RbN3 (P4/mmm)
functional: PBEsol
average electron effective mass: 0.62 m_e

SeO₂ (selenium(IV) oxide) (P2₁2₁2₁)
functional: the Bethe-Salpeter equation (on r2SCAN's bands)
BSE binding energy of the lowest singlet exciton: 0.990 eV
energy offset ΔE of the lowest optically bright exciton from the lowest singlet state: 12 meV
energy of the first non-dark singlet exciton relative to the lowest singlet: 12 meV
first bright exciton's total oscillator strength: 2.07 per nm³
lowest bright exciton oscillator strength for optimally polarised light: 6.2 per nm³
exciton singlet–triplet splitting: 396.1 meV

BeWO4 (F-43m)
functional: optB86b-vdW
remark: doubtful
reciprocal of the direction-averaged inverse hole effective mass: 2.268 m_e

LuIn₆P₇S₂₈ (I4̄)
functional: a learned potential, harmonic, on a structure that the potential relaxed and DFT didn't
frequency of the softest zone-centre optic mode with a machine-learning interatomic potential (negative when imaginary): 20 1/cm
highest zone-centre mode wavenumber from an ML force field neglecting LO/TO splitting: 583 1/cm
minimum phonon frequency over cell-doubling q-points with a machine-learned interatomic potential (negative values denote imaginary frequencies): -23 1/cm
largest imaginary phonon frequency from a machine-learning potential (given as negative, 0 if none): -23 1/cm
upper limit of the phonon spectrum predicted by an ML potential: 599 1/cm

2H-carborundum, +2.4% uniaxial strain along [0001], other dimensions held
functional: revPBE
computed bandgap energy: 2.24 eV
expt.: unstrained SiC (2H, P63mc): band gap 3.2 eV

LiI (Fm-3m)
functional: LAK
cell volume per atom: 28.5 Å³/atom
expt.: volume 27.00 Å³/atom (diffraction)

KPd₃Si (Pm3̄m)
functional: r2SCAN+rVV10
volumetric mass density: 6.51 g cm⁻³
formation energy ΔE_cp relative to the most competing phases: 362 meV atom⁻¹
cohesive energy per atom: 3.94 eV atom⁻¹
N(E_F): 0.88 per eV per atom

Nb₉Pd (Cmmm)
functional: r2SCAN+rVV10
volumetric mass density: 8.94 g cm⁻³
formation energy ΔE_cp relative to the most competing phases: 16 meV atom⁻¹
cohesive energy per atom: 6.60 eV atom⁻¹
N(E_F): 1.12 per eV per atom

MAX-phase Ti₂CGe, +1.5% uniaxial strain along [0001]
functional: LDA
remark: doubtful
near-Fermi-level density of states (DOS, window half-width ≈ 0.2 eV): 0.379 states/eV per atom

Bi₂BrCl₅ (P1)
functional: PBE
volumetric mass density: 3.58 g cm⁻³
formation energy ΔE_cp relative to the most competing phases: 0 meV atom⁻¹
cohesive energy per atom: 2.69 eV atom⁻¹

CsCl-type MgAu
functional: PBE
near-Fermi-level density of states (DOS, window half-width ≈ 0.4 eV): 0.289 states/eV per atom

Al₃S₂ (R32)
functional: PBEsol
cell volume per atom: 24.0 Å³/atom